Computed values

DFT (LDA) gives the (11-20) surface of LaAgSeTe [R-3m] (9.5 Å film) a surface electron affinity of 3.4 eV. hybrid DFT (HSE06) gives apatite-type Ba10O24P6S(01-11) surface (O termination above Ba, O, O, PO, Ba, O, Ba, O, P and BaO3, from the bulk band edges) a surface electron affinity of 0.4 eV. DFT (r2SCAN) gives orthorhombic Ca4N2S(001) surface [Cmcm] (Ca termination above N, from the bulk band edges) a surface electron affinity of 1.1 eV. hybrid DFT (HSE06) gives α-Fe2O3(0001) surface [R-3c] (Fe termination above 3 O, from the bulk band edges) a surface electron affinity of 2.6 eV. Experimentally, Fe2O3 (α, R-3c) has a surface electron affinity of 4.5 eV. DFT (r2SCAN) predicts that tetragonal Ba2O6SrW(001) surface [I4/m] (O termination above 2 Ba, from the bulk band edges) has a surface electron affinity of 0.9 eV. hybrid DFT (HSE06) gives triclinic C14H16N2O8Zn(010) surface [P-1] (half a layer of H termination above O and CH, from the bulk band edges) a surface electron affinity of 4.7 eV. DFT (r2SCAN) gives cubic MgO4Sc2(100) surface [Fd-3m] (half a layer of Mg termination above Sc2O4, from the bulk band edges) a surface electron affinity of 1.7 eV. HISS gives a 2D sheet of GeP (bilayer, parallel stacking, P over P) an electron affinity of 4.3 eV. hybrid DFT (HSE06) gives orthorhombic MgSe2Zn(010) surface [Pmn2_1] (ZnSe termination above ZnSe, from the bulk band edges) a surface electron affinity of 3.7 eV. hybrid DFT (HSE06) predicts that rhombohedral Cd4Se5Zn(01-120) surface [R3m] (Cd4Se5Zn termination above Cd4Se5Zn, from the bulk band edges) has a surface electron affinity of 4.7 eV. vdW-DF gives the (001) surface of BiGaO3 [Pcca] (5.0 Å film) a surface electron affinity of 2.8 eV. r2SCAN+U predicts that monoclinic FeO6Sr2U(10-1) surface [P2_1/c] (O termination above O, from the bulk band edges) has a surface electron affinity of 3.6 eV. r2SCAN+rVV10 gives tetragonal GeS(103) surface [P4/nmm] (S termination above Ge and S, from the bulk band edges) a surface electron affinity of 3.7 eV. Experimentally, GeS (Pnma) has a surface electron affinity of 4.11 eV (photoemission ionisation energy minus band gap). DFT (r2SCAN) gives tetragonal Bi2CuO4(100) surface [I4cm] (half a layer of Cu termination above O, from the bulk band edges) a surface electron affinity of 3.6 eV. hybrid DFT (HSE06) gives tetragonal BaIn2Te4(101) surface [P4/nbm] (5.4 Å thick layer) a surface electron affinity of 3.3 eV. hybrid DFT (HSE06) gives monoclinic Se2Y(001) surface [P2_1/c] (Se2Y termination above Se2Y, from the bulk band edges) a surface electron affinity of 4.3 eV. HISS predicts that orthorhombic CdS3Zn2(100) surface [Imm2] (5.8 Å thick layer) has a surface electron affinity of 3.3 eV. DFT (r2SCAN) gives monoclinic Pb4Se5Sn(100) surface [C2/m] (12.4 Å thick layer) a surface electron affinity of 3.7 eV. r2SCAN+U gives the (100) surface of Mn4OF6 [P42/nmc] (ending in 2 F over 2 Mn, from the bulk band edges) a surface electron affinity of 2.4 eV. DFT (r2SCAN) predicts that the (10-14) surface of dolomite-type SrSn(BO3)2 [R-3] (ending in O over O and B, from the bulk band edges) has a surface electron affinity of 2.4 eV. r2SCAN+rVV10 predicts that the (101) surface of AgCuInGaTe4 [I-4] (ending in Te over In, from the bulk band edges) has a surface electron affinity of 4.4 eV. hybrid DFT (HSE06) gives hexagonal Al3C3Y(10-10) surface [P6_3/mmc] (Al2C (out of Al3C3) termination above AlC2 (out of Al3C3) and 2 Y, from the bulk band edges) a surface electron affinity of 3.3 eV. hybrid DFT (HSE06) predicts that cubic Cu2O4Zn(311) surface [Fd-3m] (Cu termination above 3 O, from the bulk band edges) has a surface electron affinity of 5.3 eV. hybrid DFT (HSE06) gives the (010) surface of Y2CoCrO6 [P21/c] (ending in 2 O over Y, from the bulk band edges) a surface electron affinity of 3.2 eV. MS1 predicts that trigonal InSn2Te3(11-20) surface [P-3m1] (8.8 Å thick layer) has a surface electron affinity of 4.3 eV. hybrid DFT (HSE06) gives monoclinic O6SnSr2V(111) surface [P2_1/c] (O (out of 4 O) termination above 3 O (out of 4 O) and O, from the bulk band edges) a surface electron affinity of 3.5 eV. DFT (r2SCAN) gives trigonal Ba2O2SeTeZn2(11-20) surface [P3m1] (Ba2O2SeTeZn2 termination above Ba2O2SeTeZn2, from the bulk band edges) a surface electron affinity of 2.4 eV. DFT (LDA) predicts that orthorhombic BrMnSbSe2(001) surface [Pnma] (12.7 Å thick layer) (remark: not the ground state) has a surface electron affinity of 4.5 eV. mTASK predicts that tetragonal AgCl(100) surface [P4_2/mnm] (10.6 Å thick layer) has a surface electron affinity of 3.2 eV. Measurements on AgCl (Fm-3m) find a surface electron affinity of 3 eV.